Calculated properties

| formula | space group | system | lab value | method | remark | result |
|---|---|---|---|---|---|---|
| AgCd2AlS4 | Pmn21 | (110) surface | - | r2SCAN+rVV10 | - | valence band maximum below the vacuum level 6.20 eV |
| α-Na2CuP2O7 | - | - | volume = 12.65 Å³/atom (diffraction) | r2SCAN | - | cell volume per atom 12.5 Å3/atom |
| Sr3Mg2Cu2As4 | P-3m1 | 600 K | - | r2SCAN | - | 3rd-order/2nd-order force ratio in percent for thermal displacements with classical statistics 28; percentage contribution of four-phonon processes to the scattering of heat-carrying phonons 12; percentage contribution of tunneling to thermal conductivity 10 |
| La(CN2)Cl | P2_1/m | 300 K | - | r2SCAN | - | ω at 50% κph accumulation 63 cm⁻¹; ω at 90% κph accumulation 162 cm⁻¹ |
| cubic BaF2 | Fm-3m | - | bulk modulus = 57 GPa | r2SCAN | - | slope of ω(P) for the highest-energy phonon 6.5 cm-1/GPa; mode gamma of the highest-energy phonon 1.65; lowest Grüneisen parameter among modes from 50 cm-1 upward 1.65; bulk modulus B 61 GPa |
| Sc3Hf5P8 | R-3m | - | - | r2SCAN | - | real part ε1 of the complex permittivity for 633 nm light 3.0; Im(ε) at 633 nm 7.3 |
| NiAlAsSe | P-3m1 | - | - | r2SCAN+rVV10 | - | magnetization M 0.00 μ_B/atom |
| zircon-type HfSiO4 | - | pair made of La substituting for Hf and P substituting for Si | - | r2SCAN | La_Hf–P_Si(-4) has rearranged away from the named sites; some electrons of La_Hf–P_Si(-4) may be the host's own; La_Hf–P_Si(-4) may not be converged; some electrons of P_Si(-3) may be the host's own | binding energy (La_Hf[−1] + P_Si[−3] ⇌ (La_Hf–P_Si)[−4], positive means attraction) -0.43 eV |
| CsYZnSe3 | Cmcm | - | band gap = 2.41 eV ((010) face, optical) | SCAN | - | calculated bandgap 2.61 eV |
| Hf3Te2 | I4/mmm | +0.75% biaxial strain in the (001) plane | - | r2SCAN+D3(BJ) | - | cell volume per atom 25.0 Å3/atom |
| YMgO | Cmce | - | - | r2SCAN | metallic, and in good metals electrons carry most of the heat | ratio of bulk to shear moduli (K/G) 2.63; longitudinal elastic wave velocity (vl) 5.09 km/s; S-wave velocity VS 2.56 km/s; average sound velocity 2.87 km/s; Debye temperature 309 K; minimum lattice thermal conductivity 0.75 W/(m K) |
| ZnS2 | Pa-3 | on the r2SCAN structure | - | QSGW | - | calculated direct gap Eg^dir 3.60 eV |